[PET-OMat-S (machine-learned potential)] beta-silicon nitride: energy of formation = -1.16 eV per atom [experimental value: formation enthalpy = -1.226 eV/atom (powder, 298.15 K, fluorine combustion calorimetry)]
[r2SCAN+U] ordered In₀.₅Ga₀.₅MoO₄ (#164): energy of formation = -1.84 eV per atom
[HSE06+D3] ordered AgIn₀.₅Al₀.₅Te₂ (#82): energy of formation = -0.34 eV per atom
[DFT-r2SCAN] Ba₄Nb₁₂O₁₉ (#139): energy of formation = -2.68 eV per atom
[r2SCAN+rVV10] C₇H₁₃Cl₂N₃OPt (#2): energy of formation = -0.33 eV per atom
[r2SCAN+rVV10] As₂CuRb₅ (#194): energy of formation = -0.42 eV per atom
[DFT-r2SCAN] C₂Gd₂Re (#62): energy of formation = -0.47 eV per atom
[r2SCAN+rVV10] Tl2MgSnSe4 (I-42m): energy of formation = -0.73 eV per atom
[r2SCAN+rVV10] Ag₂BiGeS₄ (#31): energy of formation = -0.21 eV per atom
[MACE-MPA-0 (machine-learned potential)] Ag2ZnSiTe4 (I-42m): energy of formation = -0.19 eV per atom
[DFT-PBEsol] Ag₄Cl₅Cu (#160): energy of formation = -0.39 eV per atom
[r2SCAN+D3(BJ)] NaO₂Ta (#194): energy of formation = -2.49 eV per atom